DFT results

Formula & Symmetry & Case & Functional & Remark & Result & measured \\
\hline
Cr3Si-type Nb$_3$Sb & - & - & PET-OMAD-S (machine-learned potential) & - & ΔH$_f$ -0.33 eV per atom & - \\
monoclinic iron tetrapolyvanadate & C2/m, No. 12 & - & r2SCAN+U & - & volumetric mass density 3.78 g/cm3 & Fe2V4O13 (phase not stated): density = 3.12 g/cm³ (crystalline phase) \\
YNi4As2 & P42/mnm & double counting: fixed, kelvin: 600 & PBEsol+DMFT at 600 K with a fixed double counting & - & DMFT magnetic-ion character of the band-edge states (lesser of the two edge values, 0 if there is no gap or a broad band defines it) 0.0 % & - \\
orthorhombic titanium(III) oxybromide & Pmmn, No. 59 & - & HSE06+D3 & - & largest atomic magnetic moment 0.68 μ_B; magnetic polarization J 0.00 T; ferromagnetic stabilization energy relative to the lowest competing magnetic order -8 meV per magnetic atom & - \\
tetragonal CrNiKF$_6$ & P4$_2$/mmc, No. 131 & - & GGA-PBE & - & volumetric mass density 3.50 g/cm3; cohesive energy of the solid 4.23 eV per atom & - \\
2H-zinc monosulfide & - & (0001) plane strained biaxially by -1% & GGA-PBEsol & - & mean atomic volume 18.9 Å3/atom & unstrained ZnS (P63mc): volume = 19.81 Å³/atom (diffraction) \\
FeSe2 & Pa-3 & - & GGA-PBEsol & - & theoretical E$_g$ 0.00 eV & FeSe2 (Pnnm): band gap = 0.9 eV \\
monoclinic V$_3$F$_8$ & P2/m, No. 10 & - & r2SCAN+rVV10 & - & mean atomic volume 12.3 Å3/atom & - \\
B2 cobalt monoaluminide & - & - & GGA-PBE & doubtful & Fermi velocity averaged over the Fermi surface 3.122 10⁵ m/s & - \\
trigonal WSSe & P$\bar{3}$m1, No. 164 & atomically thin sheet, 2 monolayers & PBE+D3(BJ) & - & cleaving energy 0.62 J m-2 & - \\
zinc monoxide & - & (0001) plane strained biaxially by -0.75% & PBEsol on HSE06 bands + SOC & - & direction-averaged μ$_e$ at room temperature 314.5 cm² V⁻¹ s⁻¹; mean electron mobility in the plane of strain at room temperature 333.7 cm² V⁻¹ s⁻¹; electron mobility perpendicular to the strained plane at room temperature 276.1 cm² V⁻¹ s⁻¹ & unstrained ZnO (wurtzite, P63mc): electron mobility = 200 cm²/(V s) (bulk) \\
delafossite RhCuO$_2$ & - & - & r²SCAN & - & mean atomic volume 11.8 Å3/atom & volume = 11.71 Å³/atom (diffraction) \\
hexagonal Au$_2$MgPr & P6$_3$/mmc, No. 194 & - & r²SCAN & - & mean atomic volume 22.6 Å3/atom & - \\
cubic lithium zinc nitride & F$\bar{4}$3m, No. 216 & - & PET-OMAD-S (machine-learned potential) & - & polycrystalline shear modulus in the Voigt-Reuss-Hill approximation 92.07 GPa; E$_{VRH}$ 221.2 GPa; elastic stiffness constant C$_{11}$ 285.9 GPa; elastic stiffness constant C$_{12}$ 41.99 GPa; elastic stiffness constant C$_{44}$ 76.18 GPa; Poisson's ratio (Voigt–Reuss–Hill average) 0.201 & - \\
trigonal Ge$_3$Si & P3m1, No. 156 & sheared by +6.75% between the [0001] and [11$\bar{2}$0] axes & GGA-PBEsol & - & frequency of the lowest Γ-point optical mode (negative values denote imaginary frequencies) 56.87 cm⁻¹ & - \\
PdNi7Ge7Si & Pm & +1.6% biaxial strain in the (001) plane, other dimensions held & GGA-PBE & - & nearest-neighbor distance averaged over all atoms 2.382 Å; d$_{min}$(Ni–first shell) 2.307 Å; longest Ni–neighbour distance in the first coordination sphere 2.948 Å & - \\